With GW (G₀W₀@r²SCAN), we obtain for HgAsP (R3m) a theoretical least direct gap of 1.82 eV, a quasiparticle weight at valence top of 0.76, a quasiparticle weight at conduction bottom of 0.78, a theoretical band gap with spin-orbit coupling of 0.92 eV and a theoretical least direct gap with spin-orbit coupling of 1.75 eV.

With r2SCAN meta-GGA, we obtain for Nd₃Ta₂N₆ (I4/mmm) (ISPIN = 1) a shear modulus of 93.9 GPa and a Young's modulus of 240 GPa.

Calculations on ScNiPtZn (I-4m2) with r2SCAN meta-GGA yield a shear modulus of 59.2 GPa, a Young's modulus of 158 GPa, a Poisson ratio of 0.33, a density of 10.4 g/cm³, a hydrostatic bulk modulus of 155 GPa and a universal anisotropy index of 1.2.

With r²SCAN+rVV10, we obtain for Tl₄HgF₄ (I4/m) a mean Bader basin volume (Tl) of 27.3 Å³, a mean Bader basin volume (Hg) of 34.6 Å³ and a mean Bader basin volume (F) of 13.6 Å³.

Calculations on L11 CoPt with r2SCAN meta-GGA yield a volume of 13 Å³/atom. Measurements on CoPt (P4/mmm) find a volume of 13.34 Å³/atom (diffraction).

Calculations on ordered Ba₀.₅Ca₀.₅S (P6₃/mmc) with HSE06 hybrid DFT (remark: without LO-TO splitting) yield a highest zone-center phonon frequency of 311 cm-1.

Calculations on CdPb₃Sn₂Te₆ (Pm) (at 3 GPa) with PET-OMat-S (machine-learned potential) yield a lowest optical phonon at the zone centre (negative if imaginary) of 19.46 cm⁻¹.

Calculations on CsFe₄HC₁₃O₁₃ (Cc) with r²SCAN+rVV10 yield a shear modulus of 4.6 GPa, a Young's modulus of 12.1 GPa, a Poisson ratio of 0.33, a density of 2.49 g/cm³, a hydrostatic bulk modulus of 11.6 GPa and a universal anisotropy index of 1.9.

With r2SCAN meta-GGA, we obtain for double perovskite NaLa₂IrO₆(11-3) surface (outermost layer O, subsurface 2 O, from the bulk band edges) a surface electron affinity of 4.0 eV.

Calculations on YRh₆Si₄ (P-6m2) with r2SCAN meta-GGA yield a formation energy of -1.0 eV/atom.

Calculations on Sr₂BeSi₂O₇ (P4₂/mnm) with r2SCAN meta-GGA yield a bulk modulus of 112 GPa.

Calculations on the Ti₄P₃–3C-SiC(001) interface with r²SCAN with HSE06 band edges (remark: this method failed its lab check) yield an electron barrier of 0.06 eV and a hole barrier of 2.16 eV.

Calculations on LaRuSn2 (P21/m) with r2SCAN meta-GGA yield a states at Fermi level with spin-orbit coupling of 0.34 per eV per atom.

With r²SCAN+U, we obtain for InCrF₆ (R-3) a gap slope with pressure of 90.4 meV/GPa, a theoretical gap slope with log volume of -2.34 eV, a theoretical least direct gap slope with log volume of -2.34 eV, a log moment slope with log volume of 0.00 and a hydrostatic bulk modulus of 25.9 GPa.

Calculations on Pt₂Sb₃Te (P2₁) (temperature: 1200) with PET-MAD, by classical dynamics yield a mean linear thermal expansion from 300 K to 1200 K in dynamics under a universal potential of 9.6 10⁻⁶/K.

Calculations on substitutional fluorine on the tellurium site in Cu₂MgSnTe₄ (I-42m) (at the defect's most favorable μ limit) with r²SCAN+rVV10 with HSE06 band edges (remark: further charges may be stable) yield a formation energy with Fermi level in mid gap of 2.31 eV.